DFT-r2SCAN gives ScNi5 in Cmmm a volume of 11.8 Å³/atom. As measured, ScNi5 (P6/mmm) has a volume of 12.34 Å³/atom (diffraction). r2SCANh predicts that MgCd7O8 in P3m1 has a computed band gap of 1.22 eV. r2SCAN+SOC gives holes in AgZnF3 in R-3c (remark: The holes are so heavy that they may hop rather than move in bands, which the calculation assumes) a Seebeck coefficient at 600 K (doping 1e+18 per cm³) of 928 μV/K, a Seebeck coefficient at 600 K (doping 1e+19 per cm³) of 729 μV/K, a Seebeck coefficient at 600 K (doping 1e+20 per cm³) of 531 μV/K and a Seebeck coefficient at 600 K (doping 1e+21 per cm³) of 331 μV/K. DFT-PBEsol gives nickel gallium sulfide in I-4 a volume of 19.6 Å³/atom. DFT-r2SCAN gives yttrium carbonate fluoride in P-62m an energy above hull of 44 meV/atom, a cohesive energy of 6.39 eV/atom and a density of 4.30 g/cm³. DFT-r2SCAN predicts that Li5AlS4 in P21/m has an energy above hull of 10 meV/atom, a cohesive energy of 3.82 eV/atom and a density of 1.89 g/cm³. r2SCAN+rVV10 gives tin(IV) selenide in Fd-3m (at 600 K) a cubic forces at classical thermal displacements percent of harmonic of 25, a four phonon percent of heat carrying phonons scattering of 9 and a tunnelling percent of conductivity of 12. DFT-HSE06 predicts that La3As5O12 in I-43m has an electronic permittivity of 3.92, a refractive index of 1.98, a birefringence of 0.000, a reflectance below the gap of 0.108 and an electronic polarisability of 38.5 Å³ per formula unit.